DFT (r2SCAN) run on Ti6CN5 (C2/m, No. 12) finished: formation energy = -1.81 eV/atom
r2SCAN+rVV10 run on La (I-43m) finished: formation energy = 0.10 eV/atom
DFT (r2SCAN) run on BaLaSn (I4/mmm) finished: formation energy = -0.72 eV/atom
DFT (r2SCAN) run on Rb2HAsO4·6H2O (Cc, No. 9) finished: formation energy = -1.25 eV/atom
hybrid DFT (HSE06) run on BeZn2STe2 (P63mc) finished: formation energy = -0.65 eV/atom
DFT (r2SCAN) run on BeHfO3 (beryllium hafnium oxide) (R-3c, No. 167) finished: formation energy = -3.35 eV/atom
BLYP run on PtTe (platinum telluride) (R-3m, No. 166) finished: formation energy = -0.34 eV/atom
DFT (r2SCAN) run on orthorhombic YF3 (Pnma) finished: formation energy = -4.49 eV/atom [experiment: formation enthalpy = -1720 kJ/mol (298 K, thermochemical tables)]
mBEEF run on Ta4ZnPbC2 (tantalum zinc lead carbide) (P-6m2, No. 187) (remark: doubtful: it includes the strain energy of another functional's geometry) finished: formation energy = -0.25 eV/atom
r2SCAN+rVV10 run on Cs2RbHgCl5 (Cmc21) finished: formation energy = -1.83 eV/atom
MS2 run on chrysoberyl (Al2BeO4) finished: formation energy = -3.09 eV/atom [experiment: formation enthalpy = -2280 kJ/mol, or -3.376 eV/atom (298 K)]
r2SCAN+U run on Tl3PuBr6 (thallium plutonium bromide) (P21/c, No. 14) finished: formation energy = -1.40 eV/atom
DFT (r2SCAN) run on LiBaAgGeS4 (I-4) finished: formation energy = -1.20 eV/atom
DFT (PBEsol) run on Sn2Ge3Se2S3 (Cm, No. 8) finished: formation energy = -0.32 eV/atom
r2SCAN+rVV10 run on Co2Pt2Ni3 (Cm) (remark: doubtful: it includes the strain energy of another functional's geometry) finished: formation energy = -0.09 eV/atom
DFT (r2SCAN) run on EuDy2S4 (europium dysprosium sulfide) (Pnma, No. 62) finished: formation energy = -2.45 eV/atom
DFT (r2SCAN) run on Zn2Sr2SiN4 (C2/c, No. 15) finished: formation energy = -0.82 eV/atom
RPA run on Heusler Co2FeGe (Fm-3m), on the r2SCAN structure (remark: from ferromagnetic hcp Co) finished: formation energy = -0.15 eV/atom [experiment: formation enthalpy = -46.39 kJ/mol (powder, 298 K, high-temperature direct synthesis calorimetry)]
SCAN run on Na2O2 (P-62m) finished: formation energy = -1.24 eV/atom [experiment: formation enthalpy = -505 kJ/mol (298 K)]
DFT (r2SCAN) run on TaNaSeS (P63mc, No. 186) finished: formation energy = -1.23 eV/atom
DFT (PBEsol) run on Zn2As2O7 (P-1, No. 2) finished: formation energy = -1.36 eV/atom
DFT (r2SCAN) run on MoBa3OSe4 (P-1, No. 2) finished: formation energy = -2.00 eV/atom
r2SCAN+rVV10 run on CdGe3Se4 (R-3m, No. 166) finished: formation energy = -0.28 eV/atom
DFT (r2SCAN) run on Pd3Ga7 (Im-3m) finished: formation energy = -0.42 eV/atom